In the gas phase, gallium (Ga) has an ionization energy of 6.00 eV as a free atom.

Germanium (Ge)'s ionization energy is 7.90 eV.